Computed values

We ran GGA-PBEsol on Na2CuBe3P3 (space group P63mc) and found that its density is 2.71 g/cm³.
When monoclinic SnGe₃Se₂S₂ (space group Pm) (1 + 1 superlattice) is calculated with GGA-PBEsol, the formation energy is -0.3 eV/atom.
We ran r2SCAN+rVV10 on TlI (space group I41md) and found that its net magnetic moment is 0.0 μB/atom.
We ran GGA-PBE on rutile RuO₂ and found that its volume is 11 Å³/atom. When RuO2 (P42/mnm) is measured, the volume is 10.46 Å³/atom (diffraction).
We ran r²SCAN on rhombohedral Na₃Cu₃As₂ (sodium copper arsenide) (space group R3̄m) and found that its calculated Kane energy of the transition across the least direct gap is 3.69 eV.
We ran r2SCAN+rVV10 on cubic Cs₃RbBr₄ (cesium rubidium bromide) (space group Im3̄m) and found that its volume is 38 Å³/atom.
We ran GGA-PBEsol on wolframite-type ScTaO4 (space group P2/c) (remark: without LO-TO splitting) and found that its highest zone-center phonon frequency is 818 cm-1.
When hexagonal TaNbN₂ (tantalum niobium nitride) (space group P6̄m2) is calculated with AM05, the formation energy is -1.3 eV/atom.